Simulation summary

| Compound | Symmetry | Case | Method | Remark | Result | measured |
|---|---|---|---|---|---|---|
| NaAgC$_{2}$ | P4/mmm | - | r²SCAN shifted to the HSE06 gap | - | n$_{o}$(589 nm) 1.93; RI at 589 nm (along c) 2.38 | - |
| CaMgVF$_{6}$ | P$\bar{3}$1c | - | r²SCAN+SOC | - | anisotropy constant K 0.039 MJ/m³; magnetocrystalline anisotropy energy 0.028 meV per magnetic atom; net spin magnetization 0.30 T | - |
| HfRhGa | P-62m | - | r²SCAN+SOC | - | E$_{form}$ -0.88 eV/atom | - |
| holmium dititanate | Fd$\bar{3}$m | - | DFT (r2SCAN) | - | 11 component of the elastic stiffness tensor in Voigt notation 374 GPa; 12 component of the elastic stiffness tensor in Voigt notation 128 GPa; 44 component of the elastic stiffness tensor in Voigt notation 108 GPa | C11 354 GPa (cubic pyrochlore, single crystal, 1.3 K, ultrasonic pulse-echo), C12 116.1 GPa (single crystal, resonant ultrasound spectroscopy), C44 97.7 GPa (at room temperature, by resonant ultrasound spectroscopy, on a single crystal) |
| Mn$_{2}$O$_{3}$F | Amm2 | - | r²SCAN+U shifted to the HSE06 gap | - | computed absorption onset relative to the band gap 0.63 eV; direct absorption edge (α = 10 μm⁻¹) 2.39 eV; direct contribution to the absorption coefficient at 589 nm 0.00 per μm; ideal solar cell efficiency for a 0.5 μm thick absorber with direct absorption only 10.7 % | - |
| ZrTiTe$_{4}$ | P2/m | - | PBEsol+SOC | - | SC gap 0.017 meV; London penetration length 78 nm; ξ 4000 nm; electronic heat capacity coefficient renormalised by electron-phonon coupling 8.8 mJ/(K² mol of formula units); N_↑(E$_{F}$) + N_↓(E$_{F}$) 0.46 per eV per atom; plasma frequency ω$_{p}$ 3.0 eV | - |
| a-Ti-Hf-W-Ta-O (cation ratio Ti:Hf:W:Ta = 45:31:15:9) | - | - | r²SCAN+rVV10 | a learned potential made the glass; this method failed its lab check; its conductivities tend to be low | Allen–Feldman thermal conductivity κ$_{AF}$ at 300 K 0.798 W/(m K); thermal diffusivity coefficient at 300 K 0.334 mm²/s | - |
| CaLa$_{2}$MgCo | P4/mmm | - | DFT (r2SCAN) | - | magnitude of C$_{Q}$(La) 30.3 MHz; highest La NQR frequency 6.15 MHz; electric field gradient V$_{zz}$ at Mg -3.12 ×10²¹ V/m²; EFG asymmetry (Mg) 0.00; magnitude of C$_{Q}$(Mg) 15.0 MHz; highest Mg NQR frequency 4.50 MHz | - |
| Hf$_{0.5}$Zr$_{0.5}$O$_{2}$ | P2$_{1}$/c | chemically disordered alloy | DFT (r2SCAN) | - | mean nearest-neighbour Zr–O distance 2.16 Å; mean nearest-neighbour Hf–O distance 2.15 Å | - |
| AgCu$_{5}$O$_{3}$ (0001) surface | P$\bar{3}$m1 | - | DFT (r2SCAN) | - | surface ionization potential 4.76 eV | - |
| FeMgCa$_{3}$NaSi$_{4}$O$_{14}$ | P1 | - | DFT (r2SCAN) | - | density 3.02 g cm⁻³; E$_{hull}$ (compound itself excluded from the hull) 28 meV/atom; cohesive energy E$_{c}$ 5.98 eV/atom | - |
| HfPtS$_{4}$ | C2/m | - | r²SCAN+D3(BJ) | - | density 6.698 g cm⁻³; nearest-neighbor distance averaged over all atoms 2.436 Å; a 12.83 Å; lattice constant b 3.577 Å; length of lattice vector c 5.944 Å; angle β between the conventional lattice vectors a and c 114.2 deg | - |
| FeTi$_{2}$Si$_{2}$ | P4/mbm | biaxial ε$_{∥}$ = +1%, (100) plane | DFT (PBEsol) | - | length of lattice vector c 3.819 Å; density 5.019 g cm⁻³; nearest-neighbor distance averaged over all atoms 2.391 Å; minimum distance from Ti to its nearest neighbors 2.513 Å; distance from Ti to its farthest first-shell neighbor 3.169 Å; out-of-plane strain ε$_{⊥}$ for the (100) orientation -0.896 % | - |
| BaMg$_{2}$Al$_{2}$ | I4/mmm | - | DFT (r2SCAN) | - | magnitude of C$_{Q}$(Mg) 1.63 MHz; highest Mg NQR frequency 0.489 MHz; electric field gradient V$_{zz}$ at Al -0.31 ×10²¹ V/m²; EFG asymmetry (Al) 0.00; magnitude of C$_{Q}$(Al) 1.11 MHz; highest Al NQR frequency 0.333 MHz | - |
| Ca2MgB2O6 | C2/m | - | r²SCAN+D3(BJ)-ATM | - | cell volume per atom 10.2 Å³ per atom | - |
| TaMoSe$_{4}$ | P$\bar{6}$m2 | - | r²SCAN+rVV10 | - | width of the photon-energy range with hyperbolic dispersion 0.14 eV; average interband ε₂ between 800 and 2500 nm 2.4 | - |
| MgS/ZnTe$_{0.3125}$S$_{0.6875}$ interface on GaAs(001) | - | - | HSE06+SOC | - | computed bandgap of MgS 4.53 eV | - |
| ThTc$_{2}$Si$_{2}$ | I4/mmm | - | DFT (r2SCAN) | - | ε$_{2}$^inter(3 eV) 13; ε$_{2}$^inter(5 eV) 9.8 | - |
| MnFeNi4Ga2 | P4/mmm | +3% uniaxial strain along [001] | PBEsol+SOC | - | highest spin magnetic moment among all atomic sites 3.301 μ_B; largest orbital moment magnitude on any atom 0.066 μ_B | - |
| ScAl$_{5}$N$_{6}$ | P3m1 | neutral interstitial N, periodic cell with 48 atoms | TASK | - | net μ$_{spin}$ per cell 1 μ_B; highest spin magnetic moment among all atomic sites 0.384 μ_B | - |
| V$_{3}$Cr$_{2}$ (101) surface | I4/mmm | - | DFT (r2SCAN) | - | surface energy γ 2.68 J m⁻² | - |
| NbNi$_{2}$P$_{2}$ | P$\bar{3}$m1 | - | DFT (r2SCAN) | metallic, and in good metals electrons carry most of the heat | bulk-to-shear modulus ratio 2.76; speed of sound (longitudinal) 6.55 km/s; transverse speed of sound 3.24 km/s; Debye velocity 3.64 km/s; Θ$_{D}$ 455 K; minimum lattice thermal conductivity κ$_{min}$ 1.3 W/(m K) | - |
| YbOsB$_{4}$ | Pbam | - | DFT (r2SCAN) | - | D(E$_{F}$) with spin-orbit interaction 0.58 per eV per atom | - |
| Ac$_{5}$Nb$_{2}$O$_{12}$ | C2/m | - | DFT (r2SCAN) | - | magnetic moment per atom 0.00 μB per atom | - |
| Ni$_{2}$InSbO$_{6}$ | R3 | - | r²SCAN+U | - | magnitude of the spin contribution to the nickel magnetic moment in the presence of SOC 1.68 μ_B | - |
| Ru$_{3}$Ir$_{2}$Ag | P3m1 | - | r²SCAN+rVV10 | - | E$_{form}$ 0.15 eV/atom | - |
| Y2ZrO5 | C2/c | - | DD-RSH-CAM with spin-orbit coupling | - | offset of the lowest direct gap above the band gap calculated with DD-RSH-CAM 0.00 eV | - |
| NbRh$_{6}$Sn | P4/mmm | 119Sn nuclear gamma resonance (NGR) spectrum | DFT (r2SCAN) | - | Sn IS vs. CaSnO$_{3}$ or SnO$_{2}$ 1.49 mm/s; tin quadrupole splitting Δ -0.20 mm/s; electric field gradient V$_{zz}$ at Sn 2.42 ×10²¹ V/m²; EFG asymmetry (Sn) 0.00 | - |
| IrCuZnAl | I$\bar{4}$m2 | - | PET-OMAD-S (machine-learned potential) | - | wavenumber of the lowest-lying optical phonon at the Brillouin zone centre (negative if imaginary) 124.0 cm⁻¹ | - |
| C4H12N12Na2O6 | C2/m | holes | r²SCAN+SOC | The holes are so heavy that they may hop rather than move in bands, which the calculation assumes | Seebeck coefficient S at T = 900 K and doping concentration 1e+18 cm⁻³ 742 μV/K; Seebeck coefficient S at T = 900 K and doping concentration 1e+19 cm⁻³ 543 μV/K; Seebeck coefficient S at T = 900 K and doping concentration 1e+20 cm⁻³ 344 μV/K; Seebeck coefficient S at T = 900 K and doping concentration 1e+21 cm⁻³ 134 μV/K | - |
| La$_{2}$BiF$_{11}$ | Ibam | - | hybrid DFT (HSE06) | - | computed VBM–CBM gap 3.41 eV | - |
| X2-yttrium monosilicate | - | interstitial Si | hybrid DFT (HSE06) | - | (4+/2+) transition level above the valence band 3.07 eV; (4+/2+) transition level below the conduction band 3.43 eV; (2+/0) transition level above the valence band 4.59 eV; (2+/0) transition level below the conduction band 1.91 eV; (0/2−) transition level above the valence band 5.24 eV; (0/2−) transition level below the conduction band 1.26 eV | - |